Crystal  Space group  Case  Theory  Calculated smallest direct gap [eV]  lab value
BiSb$_3$STe$_5$  No. 6  uniaxial [001] strain of +1.2%  HSE06+D3(BJ)  0.592  -
AgCuIn$_2$Te$_4$  No. 121  -  B3LYP  0.921  -
PbGaAlS4  P4/nbm  -  r2SCAN  2.495  -
GaPO$_4$  No. 82  -  BLYP  4.628  GaPO4 (P3121): band gap 7.1 eV